tetragonal Fe$_{4}$V [I4/m] by r2SCAN -> free-carrier plasma energy without interband screening 4.45 eV, minimum unscreened plasma energy over polarizations 4.14 eV, lowest plasmon excitation energy 7.17 eV, α$_{s}$ (opaque sample) 42 %, visible transmittance T$_{vis}$ at a film thickness of 10 nm 18 %, width of the energy range where the principal components of Re ε differ in sign 0.00 eV
hexagonal GeN$_{3}$Ti$_{4}$(20-23) surface [P6$_{3}$/mmc] by r2SCAN -> γ$_{surf}$ 1.9 J/m2
jalpaite Ag$_{3}$CuS$_{2}$ by vdW-DF-cx -> volume per atom 17 Å³ per atom [experimental value: volume 18.41 Å³/atom (diffraction)]
orthorhombic HfRh$_{6}$Y$_{5}$ [Immm] by r2SCAN -> reflectance trough wavelength 450 nm, reflectivity at the bottom of the spectral dip 32 %
LiSrIn4 [Cmcm] by r2SCAN -> calculated electronic band gap 0.0 eV
tetragonal CoCrPt$_{2}$ [P4/mmm] by r²SCAN with spin–orbit coupling -> magnetic polarization J (spin only) 0.24 T
BaSr2CdTe4 [P2/m] by MACE-MPA-0 (machine-learned potential) -> softest optical mode frequency at q = 0 (negative if unstable) -57.09 cm^-1
Magnéli phase O$_{9}$V$_{5}$ by r2SCAN -> μ$_{0M}$ 0.58 T, electron spin polarisation at ε$_{F}$ 100 %
monoclinic GaNiO$_{4}$Zn [C2/c], for T = 600 K by r²SCAN+U -> frequency below which phonons contribute 50% of κ$_{L}$ in 100 nm grains 92 cm^-1, frequency below which phonons contribute 90% of κ$_{L}$ in 100 nm grains 234 cm^-1
trigonal Ca$_{3}$STe$_{2}$ [P-3m1] by r2SCAN -> hole eff. mass (directional harmonic avg.) 0.396 m₀, G$_{Hill}$ 30.12 GPa, polycrystalline Young's modulus (Hill) 74.02 GPa, C$_{11}$ 82.22 GPa, C$_{12}$ 24.82 GPa
SrIn2P2 [R-3m] by r²SCAN+rVV10 -> energy above the convex hull 0.0 meV atom⁻¹, cohesive energy E$_{c}$ 3.64 eV atom⁻¹, crystallographic density D$_{x}$ 4.83 g/cc
monoclinic AgAuS$_{4}$ [P2/c] by MGGAC -> calculated electronic band gap 0.9 eV